Simulation summary

HfOS in P2_13 by DFT-PBE -> volume 16 Å³ per atom
K2BiNbO6 in Amm2 by DFT-r2SCAN -> volume 14 Å³ per atom
zinc-blende GaP in F-43m, -2.25% biaxial strain in the (001) plane by DFT-PBE -> volume 20 Å³ per atom [measured: unstrained GaP (F-43m): volume = 20.24 Å³/atom (diffraction)]
In2Ti4N3 in P-3m1 by DFT-r2SCAN -> volume 13 Å³ per atom
NaFe2F6 in P321 by r²SCAN+U -> volume 13 Å³ per atom
FeNiB2 in I41md by DFT-r2SCAN -> volume 8 Å³ per atom
Ga2AlSbAs2 in Imm2 by PET-OMat-S (machine-learned potential) -> volume 26 Å³ per atom
BaPt2 in Fd-3m by DFT-PBE -> volume 22 Å³ per atom
Hg2CdS3 in C2 by DFT-r2SCAN -> volume 24 Å³ per atom
C40 CrSi2 in P6_222 by DFT (LDA) -> volume 11 Å³ per atom [measured: volume = 12.02 Å³/atom (diffraction)]
orthorhombic PtGe by DFT-PBE -> volume 17 Å³ per atom [measured: volume = 16.08 Å³/atom (diffraction)]
LiCuWSe4 in I222 by r²SCAN+D4 -> volume 26 Å³ per atom
La4Cu6O4Se5 in I4/mmm by DFT-r2SCAN -> volume 18 Å³ per atom
AlBNP in P3m1, +0.5% [11-20] uniaxial strain by DFT-PBEsol -> volume 11 Å³ per atom
OsSbP in Pmn2_1 by DFT-r2SCAN -> volume 18 Å³ per atom
hexagonal Ge2Sb2Te5 by vdW-DF3-opt2 -> volume 30 Å³ per atom
Be(OH)F in Cc by DFT-PBEsol -> volume 9 Å³ per atom
NiCuAl in P3m1 by SevenNet-0 (machine-learned potential) -> volume 13 Å³ per atom
HfIBr2 in C2/m by HSEsol -> volume 33 Å³ per atom
CuAu-type NaBi by DFT-PBEsol -> volume 28 Å³ per atom
rock-salt SrSe in Fm-3m, +0.75% uniaxial strain along [001] by DFT-PBE -> volume 32 Å³ per atom [measured: unstrained SrSe (Fm-3m): volume = 30.23 Å³/atom (diffraction)]
PaCo2Ga2 in I4/mmm by DFT-r2SCAN -> volume 16 Å³ per atom
half-Heusler LiMgBi in F-43m by DFT-PBE -> volume 27 Å³ per atom
Sr2FeCrO6 in P1 by r²SCAN+U -> volume 12 Å³ per atom